At the r²SCAN level, ordered Sr0.5Ca0.5O [R-3m] (1/1 superlattice) shows a bulk modulus of 104 GPa.
According to r²SCAN, Ag2InPtSc4 [R-3m] has a bulk modulus of 96 GPa.
At the r²SCAN level, Ru3Sc2W [P-3m1] shows a bulk modulus of 209 GPa.
According to r²SCAN, Mg3Ga4Al2 [C2/m] has a bulk modulus of 59 GPa.
At the PBE0 level, monoclinic zirconium(IV) oxide [P21/c] shows a bulk modulus of 207 GPa. Experimentally, it has a bulk modulus of 187 GPa (single crystal, average of single-crystal elastic constants from Brillouin scattering).
According to r²SCAN, Mg3Pd2Sn [P4/mmm] has a bulk modulus of 72 GPa.
According to HSE, B6Ge [R-3m] has a bulk modulus of 170 GPa.
At the r²SCAN level, ordered Mg0.8Hg0.2O [C2/m] shows a bulk modulus of 153 GPa.
According to r²SCAN, Co3H3Ni4 [R-3m] has a bulk modulus of 205 GPa.
According to r²SCAN+rVV10, Ca2F6Pb [P-6] has a bulk modulus of 99 GPa.
At the r²SCAN level, AlGaMn2Rh2Ti2 [P-4m2] shows a bulk modulus of 150 GPa.
At the r²SCAN+U level, K5Ni6O12 [P1] shows a bulk modulus of 46 GPa.
At the r²SCAN+rVV10 level, BaBiPd [P63/mmc] shows a bulk modulus of 51 GPa.
At the r²SCAN level, AsP2Sc3 [P-3m1] shows a bulk modulus of 99 GPa.
According to r²SCAN, AsLaNiRhSn [P4/nmm] has a bulk modulus of 115 GPa.
According to r²SCAN, Hf2N3Y [P-3m1] has a bulk modulus of 241 GPa.
At the r²SCAN+rVV10 level, La2Ru [I4/mmm] shows a bulk modulus of 43 GPa.
According to r²SCAN+rVV10, Bi3La8SnTe4 [R-3m] has a bulk modulus of 56 GPa.
According to r²SCAN, argyrodite-type Ag7AsS6 has a bulk modulus of 49 GPa.
According to HSE, Mg2NiZn3 [R-3m] has a bulk modulus of 82 GPa.
According to HSE, Fe2Ni3Pd3 [Pmmm] (remark: doubtful: it relaxed to a cell whose proportions differ from the given one's by over 8%) has a bulk modulus of 146 GPa.
At the r²SCAN level, GeHfMo [Pnma] shows a bulk modulus of 188 GPa.
According to r²SCAN, BaMgF4 (barium magnesium tetrafluoride) [Cmcm] has a bulk modulus of 60 GPa. Experiment gives BaMgF4 (orthorhombic, Cmc21) a bulk modulus of 60.65 GPa (293 K, adiabatic, Hill average of measured single-crystal constants, ultrasonic pulse).
At the r²SCAN level, CrNaTe2 [P63/mmc] shows a bulk modulus of 39 GPa.
According to MS2, 3C-carborundum [F-43m] has a bulk modulus of 229 GPa. Experiment gives it a bulk modulus of 227 GPa (3C, Raman).
According to r²SCAN+U, EuNiF5 [C2/c] has a bulk modulus of 80 GPa.
At the r²SCAN level, MnFeS3 [P21/m] shows a bulk modulus of 56 GPa.
According to r²SCAN+rVV10, AuNb2S6 [C2/m] has a bulk modulus of 47 GPa.
According to r²SCAN, Ca4MnSi3 [I4/mcm] has a bulk modulus of 48 GPa.
According to GGA-PBEsol, AsB4P2Sb [P-4m2] has a bulk modulus of 143 GPa.
According to r²SCAN+rVV10, Au12HgSn6 [R-3] has a bulk modulus of 90 GPa.
At the r²SCAN+rVV10 level, C16H10S2 [P-1] shows a bulk modulus of 11 GPa.